Calculated properties

With BLYP, we obtain for Ba₃GeS₅ (#62) a volume of 30 Å³/atom. As measured, Ba3GeS5 (Pnma) has a volume of 27.49 Å³/atom (296 K, diffraction). With SevenNet-0 (machine-learned potential), we obtain for Ca₂OsBiO₆ (#148) (biaxially strained by -3% in the (0001) plane) a volume of 14 Å³/atom. With HSE, we obtain for FeZr(PO₄)₃ (#33) a sizes of the largest moments within atomic spheres (Fe) of 4.06 μB and a sizes of the largest moments within atomic spheres (O) of 0.40 μB. Calculations on zircon-type ScVO₄ (#141) (biaxially strained by -1.5% in the (110) plane) with r²SCAN yield an energy relative to the unstrained cell of 4.087 meV/atom and a mean in-plane stress, positive in tension of -3.505 GPa. Calculations on R-3 MgTiO3(01-12) on R-3c Ga2O3(01-12), fit 2 with r2SCAN+rVV10 yield a work of separation of 3.20 J/m², a shortest distance across of 1.89 Å and an interface dipole of -0.774 eV. With r²SCAN, we obtain for L12 Pt3Sn (Pm-3m) a lattice constant a of 4.025 Å, a density of 17.92 g/cm³, a mean distance to the nearest neighbour of 2.846 Å, a shortest distance from Pt to its first shell of neighbours of 2.846 Å and a longest distance from Pt to its first shell of neighbours of 2.846 Å. When it is measured, a = 4 Å (diffraction). Calculations on a 2D slab of SnGeSSe (#11) (2-layer) with DFT-LDA yield a calculated band gap of 0.9 eV. Calculations on Rh₁₃Ir₃ (#38) with r²SCAN yield a resistivity times mean free path along worst axis of 7.96 ×10⁻¹⁶ Ω m². With r2SCAN+SOC, we obtain for C₁₈H₁₂Cl₃OP (#2) a valence spin splitting of 0.00 meV, a valence spin splitting coefficient α of 0.00 eV Å, a conduction spin splitting of 0.00 meV and a conduction spin splitting coefficient α of 0.00 eV Å. With r²SCAN, we obtain for TaNiCu (#187) a plasma frequency of 5.73 eV, a rms Fermi velocity of 4.92 ×10⁵ m/s, a resistivity times mean free path of 7.95 ×10⁻¹⁶ Ω m², a lowest plasma frequency of 5.21 eV, a highest plasma frequency of 6.65 eV and a resistivity times mean free path along best axis of 6.55 ×10⁻¹⁶ Ω m². With r²SCAN, we obtain for CaTaNb₂O₈ (#65) an electrons per atom (filled shells, Ta 5d) of 2.3, a band centre from the Fermi level (filled shells, Ta 5d) of -6.80 eV, an electrons per atom (filled shells, Nb 4d) of 2.6, a band centre from the Fermi level (filled shells, Nb 4d) of -5.89 eV, an electrons per atom (filled shells, O 2p) of 4.9 and a band centre from the Fermi level (filled shells, O 2p) of -5.30 eV. Calculations on substitutional Li on the Mg site in ordered Mg₀.₅Cd₀.₅Te (#26) with HSE (remark: further charges may be stable) yield a transition level above valence band (+1/-1) of 0.29 eV and a transition level below conduction band (+1/-1) of 2.13 eV. With r2SCAN with hybrid band edges, we obtain for a film of a-Y₀.₆Ge₀.₄O₁.₇ on 4H-SiC (remark: a learned potential made the glass; this method failed a lab check: barrier for electrons) an electron barrier of 0.423 eV. Calculations on Y₂RuSi₂ (#127) with r²SCAN yield an interband ε2 (3 eV) of 11 and an interband ε2 (5 eV) of 9.1. With PBEsol+SOC, we obtain for maslovite (BiPtTe) a phonon energy below which half of the resistivity at 77 K lies of 7.1 meV. Calculations on the neutral Se vacancy in cristobalite-like GeSe₂ (#122) (selenium-rich environment) with r2SCAN+rVV10 yield a formation energy of 1.6 eV. With r²SCAN, we obtain for Sc₆GaS₅ (#12) a permittivity at 633 nm (ε1) of 0.19 and a permittivity at 633 nm (ε2) of 12. With r²SCAN, we obtain for YScMgAl (#216) a states at the Fermi level of 0.59 per eV per atom. Calculations on RhSnS₄ (#12) with r2SCAN+rVV10 yield a mean Bader charge (Rh) of 0.63 e, a mean Bader charge (Sn) of 1.61 e and a mean Bader charge (S) of -0.56 e. Calculations on MgCr2V2S8 (Imm2) (at 300 K) with r²SCAN yield a frequency below which heat is carried (50%) of 45 cm-1 and a frequency below which heat is carried (90%) of 119 cm-1. With r2SCAN+U, we obtain for Sr2CoF6 (P21/c) a nearest neighbours (Co–F) of 1.99 Å and a nearest neighbours (Sr–F) of 2.46 Å. With r2SCAN+rVV10, we obtain for the PtS₂ (0001) surface (#166) (top layer S, then Pt) an outer atoms move out from slab middle (S) of 0.00 Å. Calculations on the AgInSeS (1 1 1̄) surface (#9) (top layer S, then In, from the bulk band edges) with HSE yield a surface electron affinity of 5.1 eV. Calculations on Sc₄Hf₃NbN₈ (#166) with r²SCAN yield a quadrupole coupling size (Nb) of 6.30 MHz and a highest NQR line (Nb) of 1.05 MHz.